Calculated properties

When CuBTe2 [I-42d] is calculated with HSE06, the calculated least direct gap is 1.89 eV, the density is 6.32 g/cm³ and the energy above competing phases is 108 meV/atom.

We ran HSE06 on BiF5 [#15] and found that its calculated least direct gap is 3.77 eV.

We ran HSE06+D3 on Pt3S2Br2 [Immm] and found that its calculated least direct gap is 1.95 eV, its density is 9.16 g/cm³ and its energy above competing phases is 3 meV/atom.

We ran r2SCAN on NaIrF6 [#148] and found that its calculated least direct gap is 0.34 eV.

We ran PBE on BaF2 [#180] and found that its calculated least direct gap is 5.61 eV. In the lab, BaF2 (Fm-3m) shows a smallest direct gap of 11.0 eV (far-UV reflectance).

When TlOCN [#46] is calculated with HSE06, the calculated least direct gap is 3.46 eV.

We ran r2SCAN on wurtzite MgTe [P63mc] and found that its calculated least direct gap is 3.16 eV. When it is measured, the band gap is 3.49 eV (β, wurtzite, direct).

We ran r2SCAN on GaAlSi2O6 [#1] and found that its calculated least direct gap is 4.42 eV.

When Cs2Te5 [#63] is calculated with HSEsol, the calculated least direct gap is 0.92 eV, the calculated band gap with spin-orbit coupling is 0.82 eV, the density is 5.24 g/cm³ and the energy above competing phases is -9 meV/atom.

We ran HSE06 on orthorhombic InS [Pnnm] and found that its calculated least direct gap is 2.42 eV. In experiments on it, the smallest direct gap is 2.58 eV (orthorhombic, single crystal, 10 K, optical absorption).

When Mn5P2Se2 [#186] is calculated with r2SCAN+rVV10, the calculated least direct gap is 0.74 eV.

We ran HSE06 on Ba2SiO4 [#44] and found that its calculated least direct gap is 4.71 eV, its density is 4.43 g/cm³ and its energy above competing phases is 146 meV/atom. As measured, Ba2SiO4 (Pnma) has a density of 5.48 g/cm³ (Eu2+-activated phosphor).